FeCrO3 (R3c) was studied in r2SCAN+U, where its largest altermagnetic splitting equals 0.13 eV and its lead of the best altermagnetic order over the best other equals 15.9 meV per magnetic atom.
Within PBEsol, Si: silicon with 3 C and 2 N added, structure fa69e3 is found to have an energy from the start of -4.18 eV.
La3Pt3PbBi3 (R3c) was studied in DFT (r2SCAN), where its volume equals 26.8 Å³/atom.
AlNiBN (P4/nmm) was studied in DFT-PBEsol, where its volume equals 9.2 Å³/atom.
Within DFT (r2SCAN), SrPbMgS4 (I-4) is found to have a hole mass in the heaviest direction of 3.29 mₑ, a holes' distance to the next band at their edge of 0.37 eV, a least vertical distance from the electrons' band to the next, near its edge of 2.76 eV, a holes' least distance to the next band, among the states near their edge of 0.28 eV, a distance from the electrons' edge to the other spin's of 0.00 eV and a distance from the holes' edge to the other spin's of 0.00 eV.
Within r2SCAN+U, MgV2Cl6 (R3) is found to have a largest atomic moment of 2.53 μB, a magnetisation of 0.36 T and a lead of parallel spins over the best other order of 1.4 meV per magnetic atom.
Within DFT-PBE, B3N2As (I-4m2) is found to have a volume of 8.3 Å³/atom.
KClO3 phase II (R3m) was studied in DFT (r2SCAN), where its volume equals 16.2 Å³/atom. In the lab, KClO3 (P21/m) shows a volume of 17.05 Å³/atom (diffraction).
Within DFT (r2SCAN), RbAgO2 (Cmcm) is found to have a net magnetic moment of 0.00 μB/atom.
layered lithium cobalt dioxide (R-3m) (-0.75% biaxial strain in the (0001) plane) was studied in mBJ, where its calculated smallest direct gap equals 3.987 eV.
Within DFT (LDA), hcp K (P63/mmc) is found to have a density of states within about 0.2 eV of the Fermi level of 0.710 states/eV per atom, a mean Fermi velocity of 7.836 10⁵ m/s and an energy relative to the bcc structure of 2.16 meV/atom.
LiBiS2 (R-3m) was studied in hybrid DFT (HSE06), where its calculated least direct gap equals 2.02 eV.
ReTc3 (P-6m2) was studied in PBEsol with the coupling to phonons, where its Sommerfeld coefficient γ equals 14.89 mJ/(mol K²).
Within DFT (r2SCAN), LaAuCd (P-62m) is found to have a bulk modulus of 74 GPa.
K2NaScCl6 (Fm-3m) was studied in r2SCAN+rVV10, where its density equals 2.24 g/cm³, its energy above competing phases equals 31 meV/atom and its cohesive energy equals 3.88 eV/atom.
sodium borofluoride (P6422) was studied in DFT-PBE, where its net magnetic moment equals 0.00 μB/atom.